First-principles data

In19P15Te6 (P31m) was studied in r2SCAN+rVV10, where its volume per atom equals 27.8 Å3/atom.

Within r²SCAN, lanthanum rhodium palladium antimonide (La2Rh4PdSb3) (P-4m2, No. 115) is found to have a volume per atom of 21.0 Å3/atom.

Within r2SCAN+rVV10, Ta2NiO4Se2 (Pm, No. 6) is found to have a volume per atom of 14.6 Å3/atom.

Within SCAN+rVV10, intermetallic VNi2Pd (P4/mmm, No. 123) is found to have a volume per atom of 12.0 Å3/atom.

Within r²SCAN, intermetallic Ti2Ir2RhPt3 (Fmmm, No. 69) is found to have a volume per atom of 14.5 Å3/atom.

Within GGA-PBEsol, NaAlPo2 (I4/mcm) is found to have a volume per atom of 30.2 Å3/atom.

Within r²SCAN, intermetallic Zr2Co2Li (Immm, No. 71) is found to have a volume per atom of 15.6 Å3/atom.

ordered In0.5Ga0.5N (R-3m, No. 166) (at 6 GPa) was studied in vdW-DF-C09, where its volume per atom equals 10.9 Å3/atom.

Experimentally, Cs3TbF6 (Fm-3m) has a volume of 23.53 Å³/atom (diffraction). cesium terbium fluoride (Cs3TbF6) (Fm-3m, No. 225) was studied in r²SCAN, where its volume per atom equals 24.8 Å3/atom.

intermetallic TiPd4 (I4/m, No. 87) was studied in HSE, where its volume per atom equals 14.9 Å3/atom.

Within GGA-PBEsol, ordered Sn0.25Ge0.75S0.5Te0.25Se0.25 (Cm, No. 8) (at 0.5 GPa) is found to have a volume per atom of 22.5 Å3/atom.

HfVO3 (R3c) was studied in HSE, where its volume per atom equals 11.7 Å3/atom.

Within HSE, tungsten iron scandium nitride (WFe2ScN) (P4/mmm, No. 123) (remark: doubtful) is found to have a volume per atom of 13.4 Å3/atom.

Within r2SCAN+rVV10, yttrium gallium selenide (Y3GaSe6) (Cmc2_1, No. 36) is found to have a volume per atom of 25.8 Å3/atom.

Within r²SCAN, Sc6NiTe2 (P-62m) is found to have a volume per atom of 21.7 Å3/atom.

intermetallic Ba4Sr2Ca3 (P-1, No. 2) was studied in r²SCAN, where its volume per atom equals 55.7 Å3/atom.

strontium calcium gold antimonide (SrCaAuSb) (P4/nmm, No. 129) was studied in r2SCANh, where its volume per atom equals 28.4 Å3/atom.

Experimentally, RuZr (Pm-3m) has a volume of 17.16 Å³/atom (diffraction). CsCl-type RuZr was studied in TM, where its volume per atom equals 17.2 Å3/atom.

Experiment gives MgS (Fm-3m) a volume of 17.61 Å³/atom (diffraction). NiAs-type MgS (P6_3/mmc, No. 194) was studied in HSE06+D3, where its volume per atom equals 16.8 Å3/atom.

ordered Ba0.8Ca0.2Te (R-3m, No. 166) was studied in r²SCAN, where its volume per atom equals 41.6 Å3/atom.

intermetallic ScZrAuZn (P4mm, No. 99) was studied in MACE-MPA-0 (machine-learned potential), where its volume per atom equals 19.2 Å3/atom.

TiP2O7 (P2_1/c, No. 14) was studied in r²SCAN, where its volume per atom equals 12.9 Å3/atom.

Within r²SCAN, palladium bismuth antimonide (Pd7BiSb2) (I4/mmm, No. 139) is found to have a volume per atom of 18.5 Å3/atom.

Within r2SCAN+U, Ba4CaCu2V4F28 (C2, No. 5) is found to have a volume per atom of 14.1 Å3/atom.